Computed values

1. AlMnCu₂ Heusler alloy: PBEsol E_f -0.08 eV per atom
2. Sc₄GeSiN₂ in P-6m2: r²SCAN E_f -1.39 eV per atom
3. CsTiSnBr6 in C2: r2SCAN+U+rVV10 E_f -1.35 eV per atom
4. Bi₂AgSbS₅ in Cmc2₁: r2SCAN+rVV10 E_f -0.32 eV per atom
5. SrBa₂P₂O₈ in R-3m: HSE06 E_f -3.06 eV per atom
6. Al₄Zn₃La₂Mg in P-4m2: PET-MAD-S 1.6 (machine-learned potential) E_f -0.42 eV per atom
7. Pt₂Gd in Fd-3m: r2SCAN+D3 E_f -1.15 eV per atom; vs experiment: formation enthalpy = -299.9 kJ/mol, or -1.036 eV/atom (powder, direct synthesis calorimetry)
8. Al₄Ni₂ScY in Amm2: r²SCAN E_f -0.67 eV per atom